Simulation summary

TiNiCuAl (F4̄3m, #216) / DFT (LDA) / density of states within about 0.2 eV of the Fermi level: 0.493 states/eV per atom / mean Fermi velocity: 3.175 10⁵ m/s
BeGeW₂Te₆ (P1̄, #2) / r2SCAN+rVV10 / formation energy: -0.14 eV/atom
VMnIrNi (Pmmm), +1% uniaxial strain along [100] / DFT (PBEsol) (remark: doubtful) / lowest optical phonon at the zone centre (negative if imaginary): 153.5 cm⁻¹
CsTlMoCl₆ (P312, #149) / r2SCAN+U+rVV10 / mean spins with what they induce (Mo): 2 μB
α-KMo₂O₂(PO₄)(P₂O₇) / r2SCAN+U / hole mass (at 18° from c): 3.3 m_e / hole mass (at 18° from the normal to the bc plane): 5.0 m_e / hole mass (along b): 8.7 m_e
PdCu₃Au₂ (Cmmm, #65) / DFT (r2SCAN) / mean Bader charge (Pd): -0.25 e / mean Bader charge (Cu): 0.32 e / mean Bader charge (Au): -0.36 e
GeCPH₆Cl₃ (P1, #1) / r2SCAN+rVV10 / formation energy: -0.50 eV/atom
ZrO2 (Pca21) / DFT (r2SCAN) / highest mode slope: 3.2 cm-1/GPa / highest mode Gruneisen parameter: 0.91 / least Gruneisen parameter of modes from 50 cm-1: 0.32 / bulk modulus: 205 GPa [expt.: ZrO2 (P21/c): bulk modulus 187 GPa (single crystal, average of single-crystal elastic constants from Brillouin scattering)]
Ba(SeH)F (Amm2, #38) / DFT (r2SCAN) / electrons per atom (filled shells, Ba 5p): 6.0 / band centre from the valence band top (filled shells, Ba 5p): -11.68 eV / electrons per atom (filled shells, H 1s): 0.6 / band centre from the valence band top (filled shells, H 1s): -4.52 eV / electrons per atom (filled shells, Se 4p): 4.9 / band centre from the valence band top (filled shells, Se 4p): -1.54 eV
Ce₂TaMoN₆ (P2₁/c, #14) / DFT (r2SCAN) / quadrupole coupling size (Mo): 2.35 MHz / highest NQR line (Mo): 0.695 MHz
FeNiZn (I4mm, #107) / DFT (r2SCAN) / bulk modulus: 158 GPa
PtTeSe/In2Se3-oct bilayer / r2SCAN+rVV10 with HSE06 band edges / electron barrier from the lower sheet into the upper: 0.788 eV